DFT-r2SCAN predicts that NiB4O7 (Cmcm) has a V/N of 7.4 Å³/atom.
DFT-r2SCAN predicts that Li$_2$AgF$_6$ (C2/m, #12) has a magnetization M of 0.00 μB/atom.
the learned potential PET-MAD, at its own relaxed structure and not DFT's predicts that Zr6PdSb (Pm-3) has a MLIP-optimized volume of 21.38 Å³/atom, a ML-potential formation energy at its own relaxed geometry of -0.393 eV/atom and an E$_{hull}$ (ML potential only, no DFT relaxation) of 85 meV per atom.
DFT-r2SCAN gives LuMg$_2$TaN$_4$ (C2, #5) a V/N of 11.1 Å³/atom.
WC gives Zr$_2$HfC$_3$ (I4/mmm, #139) an average DOS within approximately ±0.2 eV of the Fermi level of 0.144 states/eV per atom.
r2SCAN+rVV10 gives ZrVSe (I4/mmm, #139) a crystal density of 7.43 g/cm³, an atomisation energy per atom of 5.34 eV/atom and a DOS at E$_F$ of 0.621 per eV per atom.
the Bethe-Salpeter equation (on r2SCAN's bands) predicts that strontium tantalum oxynitride (Pmc2$_1$, #26) has an E$_b$^BSE (lowest singlet exciton) of 0.207 eV and an energy difference ΔE between the first non-dark singlet state and the lowest singlet state of 183 meV.
DFT-PBE predicts that β-lead difluoride has a m$_e$* of 0.68 m₀.
DFT-r2SCAN predicts that NaBe$_2$N$_2$ (I4/mcm, #140) has a site magnetic moment (max.) of 0.32 Bohr magnetons, a μ_0M_s of 0.22 T, an abs(P(E$_F$)) of 100 % and an energy change from FM to the most stable non-FM ordering of 23 meV per magnetic atom.
r2SCAN+U gives LiSrLa3FeO8 (Amm2) a crystal density of 6.29 g/cm³ and an energy relative to the most stable decomposition products of -27 meV per atom.
DFT-r2SCAN gives Co2P (Amm2) a magnetization M of 0.00 μB/atom.
DFT-PBEsol predicts that GaAl2PAs2 (I-4m2) has a lowest optical-branch frequency at the BZ center (negative for an imaginary mode) of 77.53 cm-1, a mean electronic dielectric constant ε$_∞$ of 10.26, a Tr(κ$_L$)/3 at 300 K of 28.04 W/(m K), a κ$_{ph}$(300 K) perpendicular to the c axis of 31.80 W/(m K), a κ$_l$,avg (300 K, no isotope scattering) of 28.43 W/(m K) and a static refractive index n(0) averaged over directions of 3.203.
r2SCAN, from the optical spectrum gives ThAl$_2$ (P6$_3$/mmc, #194) a Drude plasma frequency of 3.18 eV.
Measurements on BaHgSe2 (Pmc21) find a volume of 30.76 Å³/atom (153 K, diffraction). vdW-DF-cx gives BaHgSe$_2$ (Cmc2$_1$, #36) a V/N of 29.9 Å³/atom.
PBE force theorem, mean field predicts that Tl$_2$MnPdF$_6$ (P4/mmm, #123) (transition: Néel) has a Néel point from molecular-field theory with force-theorem exchange constants of 680 K.
DFT-HSE06 predicts that calcium indate (Cm, #8) has a magnetization M of 0.00 μB/atom.
DFT-PBE predicts that Na$_4$(BO$_3$)Cl (P$\bar{6}$m2, #187) has a magnetization M of 0.00 μB/atom.
In experiments on InSe (hexagonal), the Debye temperature is 190 K. DFT-PBEsol predicts that rock-salt InSe (Fm-3m) has a stiffness matrix element C44 of 13.11 GPa, a VRH Poisson's ratio of 0.383, a longitudinal sound velocity v$_l$ (polycrystalline) of 3.486 km s⁻¹, a polycrystalline shear wave velocity of 1.518 km s⁻¹ and a Debye temperature derived from elastic moduli of 175.7 K.
PET-OMAD-S (machine-learned potential) predicts that ZrVN2 (R-3m) has a lowest optical-branch frequency at the BZ center (negative for an imaginary mode) of 84.39 cm-1.
DFT-r2SCAN predicts that YMn₄Au₃ (P4/mmm) has a crystal density of 10.64 g/cm³, an energy relative to the most stable decomposition products of 55 meV per atom, an atomisation energy per atom of 3.86 eV/atom and a DOS at E$_F$ of 0.38 per eV per atom.
PBE+D4 gives a sheet of BiSbSeTe2 (C2/m) (2 layers) a cleavage energy E$_{cl}$ of 0.44 J m⁻².
DFT-PBE predicts that GaAlAsSb (Pm, #6) has a K$_0$ of 53 GPa.
r2SCAN0 gives RbYCl$_4$ (P$\bar{1}$, #2) a V/N of 33.0 Å³/atom.
In the lab, ZrNiSn (F-43m) shows a density of 7.81 g/cm³ (MgAgAs type, X-ray density, X-ray powder diffraction) and a = 6.11 Å (half-Heusler, MgAgAs type). DFT-PBEsol gives zirconium nickel tin half-Heusler a crystal density of 7.978 g/cm³, a mean NN distance of 2.628 Å, a unit-cell parameter a of 6.070 Å and an average distance from the Zr site to its 4 nearest neighbors of 2.628 Å.
r2SCAN+rVV10 gives BeAl$_2$Te$_4$ (I$\bar{4}$, #82) a wavenumber of the lowest optical phonon at the Γ point of 75 cm-1 and a maximum zone-center phonon frequency with LO-TO splitting of 465 cm-1.
r2SCAN+rVV10 predicts that lithium tetrabromogallate (P2$_1$/c, #14) has a V/N of 27.9 Å³/atom.
DFT-r2SCAN gives Co$_3$FeO$_4$(OH)$_4$ (Cm, #8) a crystal density of 5.24 g/cm³, an energy relative to the most stable decomposition products of 32 meV per atom and an atomisation energy per atom of 4.44 eV/atom.
DFT-r2SCAN predicts that BaPaIr$_2$ (Fm$\bar{3}$m, #225) has a crystal density of 13.91 g/cm³, an atomisation energy per atom of 5.77 eV/atom and a DOS at E$_F$ of 0.86 per eV per atom.
DFT-PBEsol predicts that TaW (P4/nmm, #129) has a resistivity–mean free path product in the basal plane of 6.863 10⁻¹⁶ Ω m² and a product of resistivity and electron mean free path along the c direction of 7.691 10⁻¹⁶ Ω m².
SCAN predicts that TaVNb$_2$N$_4$ (Pmm2, #25) (2/2 superlattice) has a computed E$_{gap}$ of 0.00 eV.
As measured, unstrained BP (adamantine, F-43m) has a band gap of 2.0 eV (300 K). WC gives c-boron phosphide (-4.5% (111) biaxial strain) a computed E$_{gap}$ of 0.56 eV.
r2SCAN+rVV10 gives Hf$_2$GaSb$_3$ (P$\bar{4}$m2, #115) a heat of formation of -0.54 eV/atom.